Simulation summary

compound & space group & functional & result & lab value \\
\hline
AlB2-type TiB$_{2}$ & - & GGA-PBEsol & lowest zone-centre optic mode frequency (negative when imaginary) 526.0 1/cm; e-ph coupling constant 0.115; average distance an electron travels between collisions at room temperature 41.09 nm & - \\
LaZn5 & P6/mmm & r²SCAN & heat of formation -0.3 eV atom⁻¹ & formation enthalpy = -188 kJ/mol (at 298 K, by solution calorimetry in tin) \\